Q: What does r2SCAN shifted to the HSE06 gap give for CaF2 (calcium fluoride) (#189)?
A: The n⊥c (λ = 589 nm) is 1.52 and the refractive index along the c axis at 589 nm is 1.51.
Measurements on CaF2 (Fm-3m) find a refractive index of 1.434 (at 589 nm). Measurements on CaF2 (fluorite) find a refractive index of 1.434 (single crystal, average index).

Task: estimate the r2SCAN meta-GGA result for Sr2CuO2F2 (#139) (T/K = 300).
Answer: frequency below which phonons contribute 50% of κL in 100 nm grains 107 1/cm and frequency below which phonons contribute 90% of κL in 100 nm grains 277 1/cm

Task: estimate the PET-OMAD-S (machine-learned potential) result for Sc2MoGa5 (#107) (remark: without LO-TO splitting).
Answer: highest optical phonon frequency at Γ 294 1/cm

Task: estimate the r2SCAN+U result for KLiNpBr6 (#163).
Answer: magnetic polarization J 0.11 T

Q: What does DFT (PBEsol) give for PdLi4 (#71) (remark: without LO-TO splitting)?
A: The highest optical phonon frequency at Γ is 440 1/cm.

Q: What does r2SCAN meta-GGA give for Sc4RhCu2In (#166)?
A: The modulus of rigidity (G) is 39.1 GPa, the elastic modulus is 104 GPa, the Poisson ratio is 0.32, the D_calc is 5.96 g/cm3, the K is 98.4 GPa and the universal elastic anisotropy (AU) is 0.47.

Task: estimate the HSE06 hybrid DFT result for C20H20N2O8Zn (#2).
Answer: calculated Eg (direct) 2.65 eV and calculated SOC-corrected band gap 2.63 eV

Task: estimate the HSE06+D3(BJ) result for a sheet of Ta2BSe2 (R-3m) (1 layer) (remark: doubtful).
Answer: workfunction 5.3 eV